Calculated properties

## Hf4CuAu (P4/mmm)
r²SCAN results
energy above hull: 2 meV/atom
cohesive energy: 5.77 eV/atom
states at Fermi level: 0.48 per eV per atom
unenhanced Sommerfeld coefficient: 6.78 mJ/(mol K²)
density: 13.88 g/cm³
formation energy with spin-orbit coupling: -0.316 eV/atom

## Sc9V3Mo8Ge4Si12 (Pm), element: Ge
a learned potential, harmonic, on a structure that the potential relaxed and DFT didn't results
ratio of the lowest phonon gap's upper edge to its lower (1 if there is no gap) by a learned potential: 1.03
zero-point energy by a learned potential: 47.8 meV per atom
vibrational entropy at 298 K by a learned potential: 828 J/(mol K)
mean frequency of Ge's vibrations by a learned potential: 215 cm⁻¹
root-mean-square displacement of Ge along one axis at 298 K by a learned potential: 0.060 Å

## hexagonal Hf5Co3 (No. 193)
r²SCAN results
energy above hull: 132 meV/atom
cohesive energy: 5.93 eV/atom
states at Fermi level: 0.77 per eV per atom
unenhanced Sommerfeld coefficient: 14.48 mJ/(mol K²)
density: 12.98 g/cm³
formation energy with spin-orbit coupling: -0.186 eV/atom

## RbAl2Br8 (C2/m)
r2SCAN+rVV10 results
energy above hull: 82 meV/atom
cohesive energy: 3.07 eV/atom
states at Fermi level: 0.29 per eV per atom
unenhanced Sommerfeld coefficient: 7.6 mJ/(mol K²)
density: 3.47 g/cm³

## HfZrAg2, film, in (110) orientation,, thickness ~7 Å, Ti replacing the outermost Zr atoms
PBEsol+DMFT results
electronic heat capacity coefficient γ: 20.516 mJ/(mol K²)

## amorphous Zr0.92La0.08O1.63N0.22
r2SCAN+rVV10 results
remark: a learned potential made the glass
vibrational entropy at 300 K: 2.31 k_B per atom
zero-point energy: 67.0 meV/atom

## orthorhombic Ir2RhAl3 (No. 65)
PBEsol+DMFT results
electronic heat capacity coefficient γ: 4.332 mJ/(mol K²)

## wurtzite BP (No. 186)
r²SCAN results
volume at 300 K: 11.79 Å³/atom
density at 300 K: 2.94 g/cm³
static bulk modulus: 170 GPa
bulk modulus at 0 K: 165 GPa
bulk modulus at 300 K: 165 GPa
heat capacity at constant pressure at 300 K: 29.4 J/(mol K)
observed: BP (F-43m): volume 11.77 Å³/atom (diffraction), bulk modulus 173 GPa; BP (cubic, F-43m): density 2.97 g/cm³; BP (zincblende, F-43m): heat capacity 30.25 J/(mol K) (298.15 K)